Computed values

Ge$_4$Ta$_3$Zr$_2$ (space group P2$_1$/c) by DFT (r2SCAN) → shear modulus 101 GPa, Young's modulus 253 GPa, Poisson ratio 0.26, density 10.8 g/cm³, hydrostatic bulk modulus 174 GPa, universal anisotropy index 0.10
BaMgO$_6$Pt$_2$ (space group P-31m) by DFT (r2SCAN) → shear modulus 38 GPa, Young's modulus 100 GPa
Co$_3$FeO$_8$ (space group Cc) by r2SCAN+U → shear modulus 69.4 GPa, Young's modulus 177 GPa, Poisson ratio 0.28, density 5.09 g/cm³, hydrostatic bulk modulus 127 GPa, universal anisotropy index 0.54
NNb (space group P-6m2) by DFT (r2SCAN) → shear modulus 218 GPa, Young's modulus 537 GPa; vs expt.: NNb (hexagonal epsilon, P63/mmc): shear modulus = 201 GPa (ceramic, 300 K, ultrasonic measurements); NNb (hexagonal): Young's modulus = 480 GPa
La4PdAg3 (space group Pmm2) by DFT (r2SCAN) → shear modulus 9.1 GPa, Young's modulus 25.8 GPa, Poisson ratio 0.42, density 7.30 g/cm³, hydrostatic bulk modulus 53.9 GPa, universal anisotropy index 2.9
GeMoSc (space group I4/mmm) by DFT (r2SCAN) → shear modulus 44 GPa, Young's modulus 118 GPa
Lu$_4$O$_9$Sr$_3$ (space group R3) by DFT (r2SCAN) → shear modulus 57 GPa, Young's modulus 148 GPa
CoGa$_2$Rh (space group Fm-3m), no spin by DFT (r2SCAN) → shear modulus 74.3 GPa, Young's modulus 199 GPa
La2PtAuZn4 (space group Amm2) by DFT (r2SCAN) → shear modulus 27.1 GPa, Young's modulus 73.6 GPa, Poisson ratio 0.35, density 9.59 g/cm³, hydrostatic bulk modulus 81.1 GPa, universal anisotropy index 1.5
Mg3HgTe4 (space group P-43m) by DFT (r2SCAN) → shear modulus 13 GPa, Young's modulus 36 GPa
GeTe$_5$Y$_6$ (space group C2/m) by r2SCAN+rVV10 → shear modulus 35.7 GPa, Young's modulus 90.6 GPa, Poisson ratio 0.27, density 6.04 g/cm³, hydrostatic bulk modulus 65.2 GPa, universal anisotropy index 1.5
Pb$_2$Pt (space group I4/mcm) by DFT (r2SCAN) → shear modulus 15.8 GPa, Young's modulus 44.6 GPa, Poisson ratio 0.41, density 14.2 g/cm³, hydrostatic bulk modulus 82.8 GPa, universal anisotropy index 1.4
Sc$_2$Sn$_3$Y$_3$ (space group P6$_3$/mcm) by DFT (r2SCAN) → shear modulus 51.5 GPa, Young's modulus 124 GPa, Poisson ratio 0.21, density 5.63 g/cm³, hydrostatic bulk modulus 70.0 GPa, universal anisotropy index 0.11
CaRuO3 (space group Cmcm) by DFT (r2SCAN) → shear modulus 92.3 GPa, Young's modulus 236 GPa, Poisson ratio 0.28, density 5.63 g/cm³, hydrostatic bulk modulus 173 GPa, universal anisotropy index 0.49
IrPt$_8$ (space group I4/mmm) by DFT (r2SCAN) → shear modulus 72.2 GPa, Young's modulus 199 GPa, Poisson ratio 0.38, density 21.3 g/cm³, hydrostatic bulk modulus 270 GPa
Ga$_2$Mg$_2$O$_5$ (space group C2/m) by DFT (r2SCAN) → shear modulus 98 GPa, Young's modulus 246 GPa
BaRhInSn (space group R3m) by DFT (r2SCAN) → shear modulus 24.0 GPa, Young's modulus 63.1 GPa, Poisson ratio 0.31, density 6.92 g/cm³, hydrostatic bulk modulus 53.1 GPa, universal anisotropy index 0.28
LuNaO$_8$Pd$_6$ (space group Pm-3) by DFT (r2SCAN) → shear modulus 51.7 GPa, Young's modulus 142 GPa, Poisson ratio 0.37, density 8.46 g/cm³, hydrostatic bulk modulus 182 GPa, universal anisotropy index 0.82
WSi2O7 (space group Pa-3) by DFT (r2SCAN) → shear modulus 66 GPa, Young's modulus 171 GPa
Bi$_2$F$_8$Fe (space group C2/m) by r2SCAN+U → shear modulus 25.2 GPa, Young's modulus 67.2 GPa, Poisson ratio 0.33, density 6.47 g/cm³, hydrostatic bulk modulus 61.3 GPa, universal anisotropy index 6.4
B$_2$CNi$_2$Sr (space group I4/mmm) by DFT (r2SCAN) → shear modulus 72.3 GPa, Young's modulus 187 GPa, Poisson ratio 0.29, density 5.72 g/cm³, hydrostatic bulk modulus 151 GPa, universal anisotropy index 0.13
As$_2$PSbZr$_4$ (space group P-6m2) by DFT (r2SCAN) → shear modulus 68.9 GPa, Young's modulus 174 GPa, Poisson ratio 0.26, density 6.59 g/cm³, hydrostatic bulk modulus 122 GPa, universal anisotropy index 0.83
Al$_3$CaNi$_2$ (space group Cmcm) by DFT (r2SCAN) → shear modulus 47.6 GPa, Young's modulus 122 GPa, Poisson ratio 0.28, density 4.00 g/cm³, hydrostatic bulk modulus 86.0 GPa, universal anisotropy index 1.5
Sr2PtCuAl4 (space group Amm2) by DFT (r2SCAN) → shear modulus 39.4 GPa, Young's modulus 96.6 GPa, Poisson ratio 0.23, density 5.12 g/cm³, hydrostatic bulk modulus 57.1 GPa, universal anisotropy index 0.59
MgFe2SnO6 (space group R3) by r2SCAN+U → shear modulus 88.0 GPa, Young's modulus 228 GPa, Poisson ratio 0.30, density 5.44 g/cm³, hydrostatic bulk modulus 187 GPa, universal anisotropy index 0.13
NiRhSn$_2$Sr (space group P4/nmm) by DFT (r2SCAN) → shear modulus 41.2 GPa, Young's modulus 107 GPa, Poisson ratio 0.30, density 7.60 g/cm³, hydrostatic bulk modulus 89.0 GPa, universal anisotropy index 0.14
paracelsian-type Ga$_2$O$_8$Si$_2$Sr by DFT (r2SCAN) → shear modulus 35.5 GPa, Young's modulus 92.2 GPa, Poisson ratio 0.30, density 3.79 g/cm³, hydrostatic bulk modulus 75.6 GPa, universal anisotropy index 0.47
V₄InC₂S (space group No. 187) by DFT (r2SCAN) → shear modulus 114 GPa, Young's modulus 282 GPa, Poisson ratio 0.24, density 6.37 g/cm³, hydrostatic bulk modulus 178 GPa
C$_{10}$H$_{16}$MnO$_9$S (space group P2$_1$) by r2SCAN+rVV10 → shear modulus 6.3 GPa, Young's modulus 17.2 GPa, Poisson ratio 0.36, density 1.83 g/cm³, hydrostatic bulk modulus 20.5 GPa, universal anisotropy index 4.4
GdI$_6$K$_2$Tl (space group R3) by r2SCAN+rVV10 → shear modulus 3 GPa, Young's modulus 9 GPa
Mn$_3$RhTi$_4$ (space group Pmmm) by DFT (r2SCAN) → shear modulus 70.0 GPa, Young's modulus 178 GPa, Poisson ratio 0.27, density 6.95 g/cm³, hydrostatic bulk modulus 129 GPa, universal anisotropy index 0.33
Li₂MgSiTe₄ (space group No. 7) by DFT (r2SCAN) → shear modulus 11 GPa, Young's modulus 30 GPa